{"formula": "sodium thallium platinum oxide Na₂Tl₂PtO₆", "sg": "C2/m", "xc": "HSE", "calculated least direct gap [eV]": 2.51, "calculated band gap with spin-orbit coupling [eV]": 2.19, "calculated least direct gap with spin-orbit coupling [eV]": 2.46}
{"formula": "lanthanum cobalt nickel antimonide La₂CoNi₃Sb₄", "sg": "P-4m2", "xc": "r²SCAN", "sizes of spin moments (with spin-orbit coupling, Co) [μB]": 1.60}
{"formula": "Sb₁.₂₆₇Bi₀.₇₃₃Te₃", "sg": "R-3m", "case": "random solid solution", "xc": "HSE", "gaps to the conduction edge at other points (near k = (0, 0.07, 1.04)) [eV]": 0.72, "gaps to the conduction edge at other points (zone-boundary point k = (0.5, 0, 0.5)) [eV]": 0.83, "gaps to the conduction edge at other points (near k = (0.07, 0.07, 0)) [eV]": 0.83, "gaps to the conduction edge at other points (near k = (0.23, 0, 0.8)) [eV]": 0.93}
{"formula": "BaAl2Se4", "sg": "Cccm", "case": "at 300 K", "xc": "r2SCAN+rVV10", "lattice thermal conductivity (a) [W/(m K)]": 4.3, "lattice thermal conductivity (b) [W/(m K)]": 2.0, "lattice thermal conductivity (c) [W/(m K)]": 1.6}
{"formula": "Ba₃B₆O₁₁(OH)₂", "sg": "Pc", "case": "at a temperature of 300 K", "xc": "r²SCAN", "median speed (heat carriers along the best direction) [km/s]": 2.8, "median lifetime (heat carriers along the best direction) [ps]": 1.4}
{"formula": "K₂C₃O₃N₃H", "sg": "Cmcm", "xc": "HSE", "calculated band gap [eV]": 5.9, "experiment": "optical gap = 4.94 eV (UV absorption cut-off edge)"}
{"formula": "barium tin fluoride BaSnF₆", "sg": "Fm-3m", "case": "under biaxial strain of -1.6% in the (111) plane", "xc": "GGA-PBEsol", "volume [Å³ per atom]": 23}
{"formula": "KCaP3O9", "sg": "P-6c2", "xc": "r²SCAN", "electron density of states mass [m_e]": 0.55, "effective density of conduction states at 300 K [per cm³]": 1e+19, "distance to the next conduction band [eV]": 1.03, "hole mass [m_e]": 4.4, "hole density of states mass [m_e]": 8.6, "effective density of valence states at 300 K [per cm³]": 6.3e+20}